| formula | symmetry | case | theory | remark | result | observed |
|---|---|---|---|---|---|---|
| Lu4Zr3O12 | P-1, #2 | (20-1) face | r²SCAN | - | surface energy σ 1.25 J/m^2 | - |
| CaY2Si2S8 | Cc, #9 | - | r²SCAN | - | density-of-states mass of conduction electrons 7.8 m_0; effective density of states in the conduction band at 300 K 5.5e+20 per cm³; energy of the next conduction band above the lowest one 0.00 eV; mh 6.1 m_0; mh* (DOS) 8.8 m_0; VB effective density of states at 300 K 6.6e+20 per cm³ | - |
| La3Cu4Si4 | Immm, #71 | - | r²SCAN | - | spectral reflectance R(λ) at 450 nm 43 %; spectral reflectance R(λ) at 550 nm 46 %; spectral reflectance R(λ) at 633 nm 44 %; spectral reflectance R(λ) at 650 nm 44 % | - |
| ZnGa2SeTe3 | C2, #5 | - | GLLB-SC | doubtful | orientationally averaged effective hole mass (harmonic average) 0.279 m_0 | - |
| NaAgCu2Cl4 | I-42m | - | r²SCAN | - | mean Bader atomic volume of sodium 10.1 Å3; mean Bader atomic volume of silver 24.9 Å3; mean Bader atomic volume of copper 15.4 Å3; mean Bader atomic volume of chlorine 29.7 Å3 | - |
| ZrIrPdCu | Pmmm, #47 | - | r²SCAN | - | ε2^inter(3 eV) 28; ε2^inter(5 eV) 9.3 | - |
| RbBi(SeO4)2 | R-3, #148 | - | r²SCAN | - | calculated direct band gap 3.95 eV; bandgap calculated with spin–orbit coupling (SOC) 3.39 eV | - |
| NaAgSbBr6 | P312, #149 | - | HSE | - | calculated energy band gap 0.00 eV | - |
| CsAuSe3 | C2/c, #15 | (001) face, 14.1 Å film | TASK | - | surface ionization energy 5.01 eV | - |
| YZrPd6 | P4/mmm, #123 | - | r²SCAN | - | bulk modulus 159 GPa | - |
| Ba3Cr4Sb(PO4)8 | P1, #1 | - | r2SCAN+U | - | shear elastic modulus 43 GPa; E-modulus 107 GPa | - |
| Ba3Bi2MgO9 | P-3m1, #164 | conduction electrons | r2SCAN + SOC | The undoped crystal's own electrons and holes change the coefficient by 10 μV/K or more up to 10¹⁹ per cm³ at 300 K, up to 10¹⁹ at 600 K and up to 10²⁰ at 900 K, and the second set's often at heavier doping and lower temperature too. Those values hang on the overlap, and on giving electrons and holes the same relaxation time. r2SCAN can close a real gap. HSE06 gives these bands a gap of 0.74 eV | 900 K Seebeck coefficient when doped to 1e+18 carriers per cubic centimeter -50 uV/K; 900 K Seebeck coefficient when doped to 1e+19 carriers per cubic centimeter -52 uV/K; 900 K Seebeck coefficient when doped to 1e+20 carriers per cubic centimeter -63 uV/K | - |
| KTeOF3 | P42/n | - | r²SCAN | - | mean atomic volume 16.7 A^3/atom | volume = 16.71 Å³/atom (diffraction) |
| Ca4Sb2Te | I-42d, #122 | - | HSE06 + SOC | - | ratio of a-axis electrical conductivity to relaxation time at 900 K without doping 0.00040 ×10¹⁸ per Ω m s; intrinsic electrical conductivity in the c direction divided by the relaxation time at 900 K 0.00034 ×10¹⁸ per Ω m s | - |
| GaP0.923N0.077 | F-43m, #216 | random solid solution | r²SCAN | - | E_mix 46.5 meV atom⁻¹; interaction parameter Ω 1.311 eV per shared site; ρ_calc 4.25 g/cc; departure of the cell volume from Vegard's law (positive if larger) -0.2 % | - |
| Pb5S4Se | I4/mmm | - | HISS | - | calculated lowest direct bandgap 0.906 eV; orientationally averaged effective hole mass (harmonic average) 0.143 m_0 | - |
| CuAt | F-43m | - | HSE06+D3 | - | net spin moment 0.00 μ_B/atom | - |
| CsNaSeF6 | P312, #149 | - | r²SCAN | - | mean atomic volume 20.2 A^3/atom | - |
| Sc2MnNi | P4/mmm, #123 | - | PET-OMat-S (machine-learned potential) | - | Voigt–Reuss–Hill shear modulus 41.04 GPa; E_Hill 104.7 GPa; elastic constant C11 123.0 GPa; elastic constant C12 49.52 GPa; elastic constant C13 61.60 GPa; elastic constant C33 109.4 GPa | - |
| Ga4SnO7 | Pmn2_1, #31 | Sn on the Ga site, site 4b at 0.24 0.68 0.02 | r2SCAN with HSE06 band edges | - | ZPL for capture of a valence-band hole (initial charge state -1) 2.38 eV; E_rel (h⁺ capture at q = -1) 1.22 eV; mean phonon energy of the q → q + 1 hole-capture transition with q = -1 40 meV; classical NMP hole-capture barrier (initial charge state -1) 0.28 eV; photoluminescence peak energy for radiative recombination of a valence-band hole with the defect in charge state -1 1.16 eV; FWHM at 300 K of the luminescence from hole capture by a centre of charge -1 0.64 eV | - |
| MgPt6Sb | P4/mmm | - | r²SCAN | - | Pt 5d partial density of states at the Fermi level per eV per Pt atom 0.64; Sb 5s partial density of states at the Fermi level per eV per Sb atom 0.003; Sb 5p partial density of states at the Fermi level per eV per Sb atom 0.080 | - |
| YZrBi | P4/nmm, #129 | - | HSE | - | bulk modulus 81 GPa | - |
| CrFe2Rh5 | Pbam, #55 | - | r²SCAN | - | unscreened plasma frequency 4.27 eV; Fermi velocity vF (rms) 3.24 ×10⁵ m/s; ρ0λ product 9.67 ×10⁻¹⁶ Ω m²; lowest Drude plasma frequency 4.02 eV; largest principal value of ωp 4.46 eV; ρλ along the most favorable axis 9.33 ×10⁻¹⁶ Ω m² | - |
| rock salt TaC | Fm-3m, #225 | +1.5% uniaxial strain along [111] | r²SCAN | - | unit-cell edge length a 4.473 Å; ρ_calc 14.33 g/cc; average nearest-neighbour interatomic distance 2.236 Å; shortest C–X distance (X in the first shell) 2.236 Å; distance from C to its farthest first-shell neighbor 2.236 Å; average transverse strain -0.407 % | unstrained TaC (cubic, Fm-3m): a = 4.454 Å, density = 14.5 g/cm³ (293 K) |
| Na2Cd(SO4)2 | C2/c | electrons | HSE06 + SOC | - | peak relaxation-time-normalized power factor at 300 K 3.1 ×10¹⁰ W/(m K² s); peak relaxation-time-normalized power factor at 600 K 8.5 ×10¹⁰ W/(m K² s); peak relaxation-time-normalized power factor at 900 K 15 ×10¹⁰ W/(m K² s) | - |
| Gd3CoNi | C2/m, #12 | - | r²SCAN | - | ε2^inter(0.5 eV) 62; ε2^inter(0.75 eV) 42; ε2^inter(1 eV) 30; ε2^inter(1.25 eV) 28; ε2^inter(1.5 eV) 25; ε2^inter(2 eV) 18 | - |
| InCrF3 | C2/m, #12 | - | r2SCAN+U+rVV10 | - | elastic stiffness C46 7.7 GPa | - |
| CaMg2Pt2 | P4/mbm, #127 | - | r²SCAN | - | ε2^inter(0.5 eV) 45; ε2^inter(0.75 eV) 31; ε2^inter(1 eV) 19; ε2^inter(1.25 eV) 21; ε2^inter(1.5 eV) 24; ε2^inter(2 eV) 12 | - |
| MgCdGe2As4 | I-4, #82 | (110) face, terminated by As over MgGe, from the bulk band edges | HSE | - | surface electron affinity χ 4.12 eV | - |
| CeRuPO | P4/nmm, #129 | - | r²SCAN | - | average net Bader charge per Ce atom 2.04 e; average net Bader charge per Ru atom -0.18 e; average net Bader charge per P atom -0.56 e; average net Bader charge per O atom -1.30 e | - |
| GaAs on Ge(110) with In incorporated on Ge sites at the interface | - | 1.46×10¹⁴ per cm² | r²SCAN | - | energy with respect to the main interfacial site when replacing Ge in the germanium interior 0.18 eV; energy on the substitutional site in the fourth atomic layer of Ge relative to the main interface site 0.17 eV; ΔE (substituting for Ge in Ge atomic layer 2, relative to the main interface site) 0.17 eV; total energy with the impurity replacing Ge in the first atomic layer of Ge minus that with it at the main interface site 0.00 eV | - |
| Y2RuZn | Fm-3m, #225 | - | r²SCAN | - | lightness (L*) 73; CIE 1976 a* coordinate 0.00; yellowness (b*) -4; C* (CIELAB color) 4 | - |